Simulation summary

Crystal	Space group	System	Functional	Remark	Result	experimental value
orthorhombic silver selenide	Pnma, No. 62	(100) surface plane, 10.5 Å thick film	hybrid DFT (HSE06)	doubtful: the cells may differ in a second way, such as a distortion that only some of them made, so their differences needn't come from the stated change	calculated smallest direct gap 1.199 eV	bulk Ag2Se (P212121): band gap 0.2 eV (polycrystal)
rhombohedral CaZnCdSeO₆	R3, No. 146	-	DFT (PBEsol)	doubtful: the cells may differ in a second way, such as a distortion that only some of them made, so their differences needn't come from the stated change	calculated smallest direct gap 1.576 eV	-
orthorhombic NaBiSn₂O₆	Imm2, No. 44	-	hybrid DFT (HSE06)	-	calculated smallest direct gap 4.366 eV	-
chalcopyrite AgGaS2	I-42d	+1.5% uniaxial strain along [001]	DD-r2SCANH	-	calculated smallest direct gap 2.600 eV	unstrained AgGaS2 (I-42d): band gap 2.7 eV (300 K, thermal gap)
double perovskite strontium aluminum niobate	-	biaxial ε∥ = +2%, (111) plane	hybrid DFT (HSE06)	-	calculated smallest direct gap 4.421 eV; energy difference ΔE with respect to the unstrained lattice 10.97 meV atom⁻¹; mean in-plane normal stress in the tension-positive convention 7.574 GPa	-
AgAuAl2S4	P2221	on the lattice of AgAuGa2S4	r2SCAN0	-	calculated smallest direct gap 3.287 eV	-
trigonal Cs₂CoS₂F	P-3m1, No. 164	+0.75% [0001] uniaxial strain	SOGGA11	-	calculated smallest direct gap 0.702 eV	-
monoclinic C₁₆H₂₈N₂S₂Zn	C2, No. 5	-	HSE06+D3	-	calculated smallest direct gap 3.244 eV	-
monoclinic K₂AgAuSe₂	C2/m, No. 12	-	hybrid DFT (HSE06)	-	calculated smallest direct gap 3.072 eV; hole effective mass (harmonic mean over directions) 0.853 m₀	-
BaSiSe3	C2/m	(001) surface, 10.7 Å film	vdW-DF3-opt1	-	calculated smallest direct gap 2.325 eV	-
Ga3B4P7	I-4m2	-	AM05	-	calculated smallest direct gap 0.323 eV	-
monoclinic C₃H₆N₂S	P2₁/c, No. 14	P = 0.5 GPa	HSE06+D3(BJ)	-	calculated smallest direct gap 4.897 eV	-
BiGaO3	R3c	-	LAK	-	calculated smallest direct gap 3.997 eV	-
tetragonal ordered Mg₀.₈Zn₀.₂O	I4/m, No. 87	-	PBEsol0	-	calculated smallest direct gap 6.573 eV	-
SrNa2SiS3Se	Cm	-	TASK	-	calculated smallest direct gap 4.277 eV	-
β-mercuric iodide	-	-	HSE06+D3	-	calculated smallest direct gap 3.357 eV	HgI2 (tetragonal, P42/nmc): band gap 2.13 eV (298 K)
orthorhombic Ca₂PF	Pmmn, No. 59	biaxial ε∥ = +2%, (001) plane	LDA (VWN)	-	calculated smallest direct gap 1.137 eV	-
InAlN2	P3m1	-0.5% biaxial strain in the (11-20) plane	PBEsol+D3(BJ)	-	calculated smallest direct gap 1.070 eV	Al0.5In0.5N (alloy, wurtzite, P63mc): optical gap 2.56 eV (film, sputtered on sapphire, degenerate n-type 10^20-10^21 cm-3, Burstein-Moss shifted)
orthorhombic InAl₄SbAs₄	Imm2, No. 44	biaxial ε∥ = +1%, (001) plane	sX-LDA	-	calculated smallest direct gap 1.227 eV	-
rhombohedral ScInGaCoO₆	R3, No. 146	-	hybrid DFT (HSE06)	-	calculated smallest direct gap 4.516 eV; hole effective mass (harmonic mean over directions) 3.337 m₀	-
monoclinic CsZnI₃	C2/m, No. 12	(110) surface plane, 8.2 Å thick film	hybrid DFT (HSE06)	-	calculated smallest direct gap 4.538 eV	-
cubic TaIrSi	F-43m, No. 216	biaxial ε∥ = -1.5%, (001) plane	DFT (r2SCAN)	-	calculated smallest direct gap 1.587 eV	-
tetragonal strontium orthogermanate	I4/mmm, No. 139	biaxial ε∥ = +1%, (001) plane	vdW-DF3-opt2	-	calculated smallest direct gap 3.127 eV	-
monoclinic K₂RbSc₃Te₆	Cm, No. 8	-	WC	-	calculated smallest direct gap 1.304 eV	-
RaPtCl6	R-3m	+1.5% biaxial strain in the (0001) plane	MN12-SX	-	calculated smallest direct gap 3.354 eV; median optical excitation energy 9.416 eV	-
monoclinic Pb₃S₂Se	P2₁/m, No. 11	(010) surface plane, 8.4 Å thick film	DFT (r2SCAN)	-	calculated smallest direct gap 1.737 eV	-
trigonal Lu₂Tl₂SSe₃	P3m1, No. 156	-	hybrid DFT (HSE06)	-	calculated smallest direct gap 2.861 eV	-
monoclinic Y₃Al₃In₂N₈	P2/m, No. 10	-	TASK	-	calculated smallest direct gap 3.131 eV	-
orthorhombic copper zinc silicon sulfide	Pmn2₁, No. 31	P = 2.5 GPa	mTASK	-	calculated smallest direct gap 2.821 eV	Cu2ZnSiS4 (wurtz-stannite, Pmn21) at ambient pressure: smallest direct gap 3.39 eV (single crystal, E perpendicular to c, extrapolated to 0 K, piezoreflectance)
cubic Na₂LiSb	F-43m, No. 216	-	DD-RSH-CAM	-	calculated smallest direct gap 1.530 eV	-
CdAl2SeTe3	P1	-1.5% uniaxial strain along [010]	vdW-DF-cx	-	calculated smallest direct gap 1.655 eV	-
rhombohedral tellurium trioxide	R-3c, No. 167	(10-10) surface plane, 7.2 Å thick film	r2SCAN+D4	-	calculated smallest direct gap 1.343 eV	-